Computed values

| compound | space group | case | method | volume [Å³/atom] | measured |
|---|---|---|---|---|---|
| ordered Ta0.5Nb0.5V2 | F-43m | - | DFT (r2SCAN) | 15.0 | - |
| SrIrPdGe2 | P4/nmm | - | DFT (r2SCAN) | 19.3 | - |
| ScAsS2 | C2/c | - | DFT (r2SCAN) | 22.1 | - |
| ZnSbSe2S | P-1 | - | HSE06+D3(BJ) | 23.0 | - |
| MgGa2SnAs4 | I-42m | - | r2SCAN+rVV10 | 24.8 | - |
| Ni2Ge | P63/mmc | (11-20) biaxial strain, ε = +1% | DFT-LDA | 11.3 | - |
| ordered Mg0.5Cd0.25Zn0.25S | P3m1 | - | hybrid DFT (HSE06) | 22.7 | - |
| HgV2O6 | Amm2 | - | DFT (r2SCAN) | 17.8 | HgV2O6 (Pbca): volume 11.81 Å³/atom (diffraction) |
| TlAgZn2As2Se6 | I222 | - | DFT (r2SCAN) | 26.1 | - |
| Ta3Rh5 | Cmmm | - | HISS | 15.0 | - |
| Sc2Mn3RhSi4 | P-4m2 | - | DFT (r2SCAN) | 15.0 | - |
| ZrGaGe2 | Cmcm | - | DFT (r2SCAN) | 18.3 | - |